Compound, Space group, System, Theory, Result, expt.
Ge1 Nb2 O6, R3m, -, r2SCAN, V_zz(Nb) 10.5 ×10²¹ V/m²; Nb-site field-gradient asymmetry parameter 0.51; Nb NQCC (absolute value) 80.9 MHz; highest-frequency Nb NQR line 13.2 MHz, -
N4 W1 Zn3, I-42m, -, r2SCAN, CBM effective mass 0.74 m0, -
C12H17ClN2OS, P-1, -, r²SCAN+rVV10, V_zz(O) 14.5 ×10²¹ V/m²; O-site field-gradient asymmetry parameter 0.71; O NQCC (absolute value) 8.95 MHz; highest-frequency O NQR line 2.48 MHz; V_zz(S) -21.6 ×10²¹ V/m²; S-site field-gradient asymmetry parameter 0.90, -
PbSnS2, Amm2, -0.5% biaxial strain in the (001) plane, rVV10, CBM effective mass 0.24 m0, -
Fe3 In1 O9 Rh2, R-3c, -, r²SCAN+U, "E(trial's own order) − E(lowest order found, collinear or not) 17.2 meV per magnetic atom; noncollinear stabilization energy with the crystal structure held fixed 20.4 meV per magnetic atom; angle between moments on the nearest non-collinearly aligned neighbours 120 degrees; noncollinear stabilization energy relative to the most stable collinear configuration 17.2 meV per magnetic atom; noncoplanar energy gain ΔE vs. the lowest collinear or coplanar spin arrangement 0.0 meV per magnetic atom; stabilisation of the most favourable collinear or non-collinear magnetic structure with respect to FM 248 meV per magnetic atom", -
Ga2 Mn1 Ni1, P4/mmm, -, r2SCAN, density 8.13 g cm⁻³, -
monoclinic ZrO2, P21/c, -, DD-r²SCANH with spin-orbit coupling, excess of the smallest direct bandgap over the fundamental bandgap at the DD-r2SCANH level 0.05 eV, -
Pt2 V1, I4/mmm, -, PET-MAD-S 1.6 (machine-learned potential), atomic volume 14.7 Å^3/atom, Pt2 V1 (Immm): volume 14.39 Å³/atom (diffraction)
ordered ZnGa2.5Al2.5, C2/m, -, r2SCAN, plasma frequency ω_p 8.37 eV; √⟨v_F²⟩ 11.6 ×10⁵ m/s; resistivity–mean free path product (ρλ) 8.78 ×10⁻¹⁶ Ω m²; minimum plasma frequency 7.30 eV; maximum Drude plasma frequency 9.33 eV; ρ × λ (best axis) 7.54 ×10⁻¹⁶ Ω m², -
Al3 Ta5, Cmmm, "indium substitutional on aluminum (next to 4 Al and 8 Ta), 1 in 12", HSE06, substitution energy 0.95 eV, -
Ga2 Mg6 Pt1, P-62m, -, r2SCAN, Pt-5d N(E_F) per eV per Pt atom 0.15; Ga-4s N(E_F) per eV per Ga atom 0.042; Ga-4p N(E_F) per eV per Ga atom 0.68, -
YInCu2Te4, P2/m, -, r2SCAN, atomic volume 28.2 Å^3/atom, -
KNa2CdH5, Immm, -, r²SCAN+D4, lowest ω_opt(Γ) (< 0 if imaginary) 68.04 cm⁻¹; mean electronic dielectric constant ε_∞ 3.708; mean long-wavelength refractive index 1.925, -
YMoN2, P4/mmm, -, r2SCAN, net magnetic moment μ 0.00 μB/atom, -
Ga1 Ni9 Zr2, P4/mmm, -, r2SCAN, small-sphere absorption in water over the 400–700 nm range 11 μm²/μm³; small-sphere absorption in water over the 700–1350 nm range 2.2 μm²/μm³, -
rhombohedral Th2Fe7, R-3m, -, r2SCAN, average Bader volume per Th atom 21.8 Å³; average Bader volume per Fe atom 14.3 Å³, -